Simulation summary

compound  space group  case  theory  result  experiment
NaCuH3  Pm-3m  -  r²SCAN  enthalpy of formation -0.08 eV atom⁻¹  -
ZnIn$_{2}$S$_{4}$  R3m, no. 160  start: r²SCAN  GW (G0W0@r²SCAN)  theoretical band gap E$_{g}$ 1.35 eV  ZnIn2S4 (phase not stated): band gap = 2.29 eV
Mg$_{2}$GeSiN$_{4}$  Pc, no. 7  +0.75% uniaxial strain along [001]  GGA-PBE  theoretical band gap E$_{g}$ 3.19 eV  -
CaPb2F6  I4/mmm  -  r²SCAN  volumetric mass density 6.56 g/cm³; formation energy with respect to competing phases 20 meV per atom; cohesive energy (E$_{coh}$) 4.54 eV atom⁻¹  -
KTaN$_{2}$  P6$_{3}$/mmc, no. 194  -  HSE  theoretical min. direct gap 2.95 eV  KTaN2 (Pbca): band gap = 2.5 eV (powder, diffuse reflectance)
CaB$_{2}$C$_{2}$  I4/mcm, no. 140  -  r²SCAN  low-frequency dielectric constant 18.8  -
HgZnTe$_{2}$  P$\bar{4}$m2, no. 115  -  r²SCAN  Hill-averaged shear modulus G$_{H}$ 18.65 GPa; modulus of elasticity (Hill average) 49.09 GPa; elastic constant C$_{11}$ 73.66 GPa; elastic constant C$_{12}$ 22.51 GPa; elastic constant C$_{13}$ 36.96 GPa  -
BeO  P4$_{2}$/mnm, no. 136  -  PBE+D3(BJ)  atomic volume 7.1 Å3/atom  volume = 6.97 Å³/atom (diffraction)